Computed values

Task: estimate the DFT (PBEsol) result for Ta2NbCN2 (space group Pm).
Answer: lowest optical phonon at the zone centre (negative if imaginary) 131.7 cm⁻¹

Task: estimate the DFT (r2SCAN) result for Sc2InIrO8 (space group Cmmm).
Answer: mean spins with what they induce (Ir) 1.98 μB

Task: estimate the DFT (r2SCAN) result for orthorhombic IrCuGaAl (space group Cmme, orthorhombic).
Answer: states at Fermi level with spin-orbit coupling 0.09 per eV per atom

Task: estimate the DFT (r2SCAN) result for tetragonal Zr4ReZn3 (space group P4/mmm, tetragonal).
Answer: field gradient Vzz (Re) 9.42 ×10²¹ V/m², field gradient's asymmetry (Re) 0.00, quadrupole coupling size (Re) 442 MHz and highest NQR line (Re) 133 MHz

Q: What does r2SCAN+rVV10 give for monoclinic CsTlSe4 (space group Cm, monoclinic)?
A: The distance to the next valence band is 0.24 eV.

Task: estimate the HSE06+SOC result for orthorhombic bismuth telluride (space group Fmm2, orthorhombic).
Answer: undoped conductivity over relaxation time (300 K) 0.10 ×10¹⁸ per Ω m s, undoped conductivity over relaxation time (600 K) 1.4 ×10¹⁸ per Ω m s and undoped conductivity over relaxation time (900 K) 4.0 ×10¹⁸ per Ω m s

Task: estimate the DFT (r2SCAN) result for monoclinic Ag6ZnAl3 (space group P21/m, monoclinic).
Answer: mean Bader charge (Ag) -0.48 e, mean Bader charge (Zn) 0.21 e and mean Bader charge (Al) 0.88 e

Task: estimate the DFT (r2SCAN) result for epsilon-iron monosilicide.
Answer: formation energy -0.3 eV/atom
Experiment gives FeSi (P213) a formation enthalpy of -78.8 kJ/mol (298.15 K).

Task: estimate the r2SCAN+rVV10 result for monoclinic HgIn2SnI4 (space group C2/m, monoclinic).
Answer: electrons per atom (filled shells, Hg 5d) 10, band centre from the valence band top (filled shells, Hg 5d) -6.33 eV, electrons per atom (filled shells, In 5s) 1.9, band centre from the valence band top (filled shells, In 5s) -3.48 eV, electrons per atom (filled shells, In 5p) 1.2 and electrons per atom (filled shells, Sn 5s) 2.0

Q: What does r2SCAN+U give for orthorhombic manganese orthogermanate (space group Pnma, orthorhombic)?
A: The bulk modulus is 121 GPa.
Experimentally, it has a bulk modulus of 123 GPa (olivine, powder, 300 K, high-pressure synchrotron x-ray diffraction).

Task: estimate the DFT (r2SCAN) result for tetragonal MnNi6Ge (space group P4/mmm, tetragonal).
Answer: unscreened plasma energy of free electrons 4.64 eV, plasmonic quality −ε1/ε2 at 633 nm 0.24, sunlight absorbed by an opaque piece 36 %, daylight through a 10 nm film 18 % and mean interband ε2 from 800 to 2500 nm 39

Q: What does hybrid DFT (HSE06) give for Cs3RbPb4Br12 (space group Pm)?
A: The calculated band gap is 3.7 eV.